## NTe3Y3 (P21/c)
r2SCAN+rVV10 results
volume: 28.1 Å³/atom

## Mo2Pt3Rh3 (Pm)
r2SCAN results
interband ε2 (0.5 eV): 112
interband ε2 (0.75 eV): 61
interband ε2 (1 eV): 55
interband ε2 (1.25 eV): 47
interband ε2 (1.5 eV): 44
interband ε2 (2 eV): 45

## alpha-Cl9Cs3Sb2 (P-3m1)
MS-PBEl results
computed band gap: 2.60 eV
experimental value: optical gap 2.86 eV (295 K, UV-vis absorption)

## MgO10V4 (P-1)
r2SCAN+U results
electrons per atom (filled shells, V 3d): 2.9
band centre from the valence band top (filled shells, V 3d): -4.18 eV
electrons per atom (filled shells, O 2p): 4.8
band centre from the valence band top (filled shells, O 2p): -3.82 eV

## Ge2LaMg6 (P4/mmm)
r2SCAN results
width of hyperbolic range: 0.00 eV
mean interband ε2 from 800 to 2500 nm: 48

## NbRu2Sn (I4/mmm)
r2SCAN results
magnetic moment: 0.00 μB/atom

## a-Si0.69Sr0.19Sc0.12O1.317N0.289
a learned potential results
density: 3.027 g/cm³
number density: 71.385 atoms/nm³
mean coordination of the cations: 4.729

## N2VY (P63/mmc)
r2SCAN results
energy above hull: 282 meV/atom
cohesive energy: 5.97 eV/atom
density: 6.21 g/cm³

## K6NbAs3O (P213), neutral K vacancy, site 4a at 0.06 0.06 0.06, K-rich
r2SCAN+rVV10 results
unrelaxed formation energy: 1.82 eV
change of net moment: 1 μB

## Bi4Te3 (R-3m)
rVV10 results
volume: 36.5 Å³/atom

## CsH4LiN2O6S2 (P-1), free holes
r2SCAN with spin–orbit coupling results
remark: The holes are so heavy that they may hop rather than move in bands, which the calculation assumes
Seebeck coefficient at 900 K (doping 1e+18 per cm³): 821 μV/K
Seebeck coefficient at 900 K (doping 1e+19 per cm³): 623 μV/K
Seebeck coefficient at 900 K (doping 1e+20 per cm³): 424 μV/K
Seebeck coefficient at 900 K (doping 1e+21 per cm³): 226 μV/K

## amorphous Si53Al47 oxynitride with 22% N
r2SCAN+rVV10 results
remark: a learned potential made the glass; this method failed its lab check; its conductivities tend to be low
Allen-Feldman thermal conductivity (100 K): 0.492 W/(m K)
Allen-Feldman thermal conductivity (150 K): 0.748 W/(m K)
Allen-Feldman thermal conductivity (200 K): 0.937 W/(m K)
Allen-Feldman thermal conductivity (250 K): 1.08 W/(m K)
Allen-Feldman thermal conductivity (400 K): 1.32 W/(m K)
Allen-Feldman thermal conductivity (500 K): 1.40 W/(m K)

## Li2HgSnSSe3 (Cm)
PBEsol results
remark: doubtful
mean electronic relative permittivity: 7.238
long-wavelength refractive index (mean over directions): 2.690

## O6Pb2TiZr (R3m), Ru atom occupying a Ti lattice site (Ru(Ti))
r2SCAN with HSE06 band edges results
emission width at 300 K (electron capture at charge +1): 0.55 eV

## PtAgB (R-3m)
r2SCAN results
bulk modulus: 123 GPa

## Ba2Pd2Ga (Fdd2)
r2SCAN results
states at the Fermi level per eV per atom of its element (Ba 5d): 0.52
states at the Fermi level per eV per atom of its element (Pd 4d): 0.29
states at the Fermi level per eV per atom of its element (Ga 4s): 0.037
states at the Fermi level per eV per atom of its element (Ga 4p): 1.18

## BrInS2Sn (P21/m), freestanding sheet, 1 layer
HSE06 results
computed smallest direct gap: 2.662 eV

## RhLi2Ga (P4/mmm)
PET-MAD-S 1.6 (machine-learned potential) results
remark: doubtful: the cell is unstable against strain in DFT
elastic constant C11: 116.9 GPa
elastic constant C12: 135.5 GPa
elastic constant C13: 43.23 GPa
elastic constant C33: 109.7 GPa
elastic constant C44: 42.28 GPa

## HfInNZr (P2/m), 1 + 1 superlattice
MACE-MPA-0 (machine-learned potential) results
bulk modulus: 135 GPa

## AgInZn2 (Cm)
r2SCAN results
resistivity times mean free path along worst axis: 14.4 ×10⁻¹⁶ Ω m²

## rhombohedral Sb
r2SCAN results
lowest optical phonon at the zone centre (negative if imaginary): 115.0 cm⁻¹

## GePt2Sr2 (Fdd2)
r2SCAN results
interband ε2 (0.5 eV): 50
interband ε2 (0.75 eV): 31
interband ε2 (1 eV): 34
interband ε2 (1.25 eV): 28
interband ε2 (1.5 eV): 20
interband ε2 (2 eV): 13

## Bi(0001)/1L SnS junction
r2SCAN+rVV10 results
unrelaxed work of separation: 0.382 J/m²
spacing: 3.03 Å
work function of the contact: 4.04 eV
change of vacuum level on adding the sheet: 0.00121 eV

## BeCdSi2As4 (I-4), (101) surface, ending in Cd over As, from the bulk band edges
r2SCAN results
surface ionization energy: 4.96 eV

## NASICON-type AgHf2O12P3
r2SCAN results
elastic constant (C11): 206 GPa
elastic constant (C12): 101 GPa
elastic constant (C13): 90.3 GPa
elastic constant (C33): 159 GPa
elastic constant (C44): 54.1 GPa
elastic constant (C14): -12.4 GPa

## NbPd3Te3 (Pnma)
r2SCAN+rVV10 results
magnetic moment: 0.00 μB/atom

## C30H22 (P-1)
r2SCAN+rVV10 results
gap slope with pressure: -98.3 meV/GPa
computed gap slope with log volume: 1.00 eV
computed least direct gap slope with log volume: 0.95 eV
hydrostatic bulk modulus: 10.2 GPa

## Co4Si3Zn (R3)
r2SCAN results
formation energy: -0.34 eV/atom

## HgS2SeZn2 (R3m)
PET-OMAD-S+D3(BJ) (machine-learned potential) results
lowest optical phonon at the zone centre (negative if imaginary): 22.83 cm⁻¹

## Ga2Ni2Sr (P4/nmm)
HSE06 results
density of states within about 0.2 eV of the Fermi level: 0.458 states/eV per atom

## AuBa2Pt3Sn4 (P-4m2)
r2SCAN results
formation energy: -0.81 eV/atom

## HgNa2Te (Fm-3m)
HSE06 results
computed band gap: 1.20 eV